Ga₂Cu₂ScCa (P3̄m1, no. 164) by LDA => lowest optical phonon at the zone centre (negative if imaginary) 101.4 cm⁻¹
PaSc₂Na₃Te₆ (C2/m, no. 12) by r2SCAN+rVV10 => states at the Fermi level per eV per atom of its element (Sc 3d) 1.51, states at the Fermi level per eV per atom of its element (Pa 6d) 0.68, states at the Fermi level per eV per atom of its element (Pa 5f) 2.22, states at the Fermi level per eV per atom of its element (Te 5s) 0.005, states at the Fermi level per eV per atom of its element (Te 5p) 0.052
C₁₂H₁₁Cl₂MnN₅O (Cc, no. 9) by r2SCAN+rVV10 => mean Bader basin volume (Mn) 12.2 Å³, mean Bader basin volume (C) 9.4 Å³, mean Bader basin volume (O) 17.3 Å³, mean Bader basin volume (N) 14.4 Å³, mean Bader basin volume (H) 5.7 Å³, mean Bader basin volume (Cl) 33.7 Å³
Be₂PN₃ (Cmc2₁, no. 36), substitutional Mg on the Be site (Mg_Be) by r2SCAN with HSE06 band edges (remark: further charges may be stable) => zero phonon line (electron capture at charge +1) 5.99 eV, relaxation energy (electron capture at charge +1) 0.73 eV, mean phonon energy (electron capture at charge +1) 103 meV, lower bound on the Huang Rhys factor (electron capture at charge +1) 7.1, classical barrier to nonradiative capture (electron capture at charge +1) 9.48 eV, emission peak if radiative (electron capture at charge +1) 5.26 eV
chalcopyrite CdSiSb₂ by r2SCAN => density 5.26 g/cm³, energy above competing phases 61 meV/atom, cohesive energy 2.70 eV/atom
ordered SrS₀.₂₅Se₀.₇₅ (R3̄m, no. 166) by PBEsol (remark: without LO-TO splitting) => highest zone-center phonon frequency 237 cm-1
B2 RuV (Pm3̄m, no. 221) by r2SCAN+SOC => density of states within about 0.2 eV of the Fermi level 1.536 states/eV per atom
largely disordered CuHf gate on a-HfO₂, with 2 O/nm² at the interface by r2SCAN with HSE06 band edges (remark: a learned potential made the glass; doubtful) => hole barrier 4.43 eV
Cu₂SrLi₂P₂ (R3̄m, no. 166) by r2SCAN => formation energy -0.79 eV/atom
EuAuIn (Pnma) by r2SCAN => interband ε2 (3 eV) 9.0, interband ε2 (5 eV) 6.4
Pd2Pt4Cu3 (P3m1) by r2SCAN => absorption of a small sphere in water (400 to 700 nm) 17 μm²/μm³, absorption of a small sphere in water (700 to 1350 nm) 3.1 μm²/μm³
Al₂Ni₆C (Fm3̄m, no. 225) by r2SCAN => volume 10.5 Å³/atom
Ru5Si3 (Pbam) by r2SCAN => reflectance (450 nm) 57 %, reflectance (550 nm) 53 %, reflectance (633 nm) 56 %, reflectance (650 nm) 57 %
bismuth oxyselenide (Bi₂O₂Se) (I4/mmm, no. 139), shear strain of +1.2% between the [100] and [001] directions by r2SCAN => lowest optical phonon at the zone centre (negative if imaginary) 21.27 cm⁻¹, mean lattice thermal conductivity at 300 K 1.718 W/(m K), lattice thermal conductivity across the c axis at 300 K 2.087 W/(m K), lattice thermal conductivity along the c axis at 300 K 0.978 W/(m K), mean lattice thermal conductivity at 300 K with a single isotope of each element 1.723 W/(m K); vs measured: unstrained Bi2O2Se (I4/mmm): thermal conductivity = 1 W/(m K) (polycrystal, 295 K, measured total); unstrained Bi2O2Se (I4/mmm): thermal conductivity = 1.74 W/(m K) (single crystal, in the basal plane, 300 K, frequency-domain thermoreflectance), thermal conductivity = 0.92 W/(m K) (single crystal, along c, 300 K, frequency-domain thermoreflectance)
amorphous La92Hf8 oxynitride with 8% N by r2SCAN+rVV10 (remark: a learned potential made the glass; this method failed its lab check; its conductivities tend to be low) => Allen-Feldman thermal conductivity at 300 K 0.724 W/(m K), thermal diffusivity at 300 K 0.352 mm²/s
AlB4N5 (I-4m2), -1% biaxial strain in the (100) plane by LAK => hole mass (harmonic mean over directions) 0.961 m_e, energy relative to the unstrained cell 4.120 meV/atom, mean in-plane stress, positive in tension -9.202 GPa